Heat capacity at 300 K: calculated and measured

tetragonal TbPO4. Calculations give 101.4 J/(K mol TbPO4) with PBEsol, quasi-harmonic to first order, at constant pressure. Measurements give 105.3 J/(mol K) (heat capacity, 298.15 K, fit to adiabatic calorimetry).

pyrite-type PtSb2. Calculations give 72.96 J/(K mol PtSb2) with DFT-PBEsol and 72.75 J/(K mol PtSb2) with PET-OMAD-S (machine-learned potential). Experiment gives 68.6 J/(mol K) (heat capacity, 298.15 K).

scheelite-type NaO4Re. Calculations give 121 J/(K mol NaO4Re) with DFT-PBEsol. In the lab it is 116 J/(mol K) (heat capacity, 298.15 K, low-temperature calorimetry) and 133.89 J/(mol K) (heat capacity, 298 K).

Pd4S (P-421c). Calculations give 125 J/(K mol Pd4S) with DFT (r2SCAN). Experiment gives 27.48 cal/(mol K) (heat capacity, 298.15 K, adiabatic calorimetry) and 27.476 cal/(mol K) (heat capacity, 298 K).